{"compound": "TiPt6Zn", "space_group": "P4/mmm", "method": "r²SCAN", "remark": "metallic, and in good metals electrons carry most of the heat", "electronic thermal conductivity by Wiedemann Franz at 300 K [W/(m K)]": 37, "bulk over shear modulus": 2.52, "longitudinal sound speed [km/s]": 4.59, "transverse sound speed [km/s]": 2.34, "mean sound speed [km/s]": 2.62, "Debye temperature [K]": 317, "minimum lattice thermal conductivity [W/(m K)]": 0.85}
{"compound": "TiTa5Fe6", "space_group": "Immm", "method": "r²SCAN", "states at Fermi level with spin-orbit coupling [per eV per atom]": 0.61, "cohesive energy with spin-orbit coupling [eV/atom]": 5.91}
{"compound": "SnCu2BeSe4", "space_group": "I-4", "method": "SevenNet-0 (machine-learned potential)", "formation energy [eV/atom]": -0.42}
{"compound": "Mg2EuAs2", "space_group": "P-3m1", "method": "r²SCAN", "site moments (Eu) [μB]": 6.86, "site moments (As) [μB]": -0.03}
{"compound": "Na2Sn(OH)6 (sodium hexahydroxostannate(IV))", "space_group": "R-3", "method": "r²SCAN+rVV10", "field gradient Vzz (O) [×10²¹ V/m²]": 11.9, "field gradient's asymmetry (O)": 0.79, "quadrupole coupling size (O) [MHz]": 7.37, "highest NQR line (O) [MHz]": 2.02, "field gradient Vzz (H) [×10²¹ V/m²]": 4.26, "field gradient's asymmetry (H)": 0.07}
{"compound": "Rh4Mg8Sr", "space_group": "I4/mmm", "method": "r²SCAN", "absorption of a small sphere in water (400 to 700 nm) [μm²/μm³]": 22, "absorption of a small sphere in water (700 to 1350 nm) [μm²/μm³]": 6.5}
{"compound": "ScRbS2", "space_group": "R3m", "method": "revTPSS", "electron effective mass [m_e]": 0.78}
{"compound": "zinc-blende ZnS", "space_group": "F-43m", "system": "temperature: 300", "method": "HSE", "lattice thermal conductivity along c at 300 K by the Boltzmann equation in HSE06 [W/(m K)]": 35.46, "experimental value": "thermal conductivity = 27 W/(m K) (300 K)"}
{"compound": "InSr2Ba2", "space_group": "I4/mmm", "method": "r²SCAN", "bulk modulus [GPa]": 13}
{"compound": "ordered W0.5Mo0.5MnP2", "space_group": "P-6m2", "method": "r²SCAN", "states at Fermi level with spin-orbit coupling [per eV per atom]": 0.43}
{"compound": "MnCoGa", "space_group": "I4mm", "method": "r²SCAN", "magnetisation [T]": 1.52, "spin polarisation at Fermi level [%]": 100}
{"compound": "β-YDS", "space_group": "C2/m", "system": "Si 2p, reference: silicon, in space group 227", "method": "r²SCAN", "binding energy from the valence band top [eV]": 99.34, "binding energy shift [eV]": 0.55, "initial state part of the shift [eV]": -1.70, "screening part of the shift [eV]": 2.25}